Calculated properties

crystal  space group  case  theory  cell volume per atom [Å3/atom]  expt.
In2CrF6  P-1  -  r2SCAN+U  14.0  -
GeSi2O2  P222_1  -  r2SCAN  16.6  -
Z-phase TaCrN  P4/nmm  +0.5% biaxial strain in the (100) plane  rev-vdW-DF2  11.1  -
Tc9Ni  P2_1/m  -  r2SCAN  13.8  -
ZnAuSb  P6_3mc  -  PBEsol  21.3  -
TaRu6Al5  Cmmm  -  MACE-MPA-0 (machine-learned potential)  14.1  -
BaNd2S4  Pnma  -  r2SCAN+rVV10  26.8  -
ZrMoZn4  F-43m  -  PBEsol  14.6  -
LiBaSb  P6_3/mmc  -  r2SCAN+rVV10  31.6  volume = 31.22 Å³/atom (293 K, diffraction)
FrCoF6  P-1  -  r2SCAN+U  17.1  -
LaLiSTe  R-3m  -  r2SCAN  27.9  -
Sc7V9O24  P1  -  r2SCAN+U  11.1  -
Zr2TiPd4As4  Pm  -  r2SCAN  17.6  -
Al4PSb3  I-42m  -  vdW-DF-cx  27.0  -
CaPd5P2  Immm  -  r2SCAN  16.4  -
FeCo4  I4/m  -  r2SCAN  11.1  -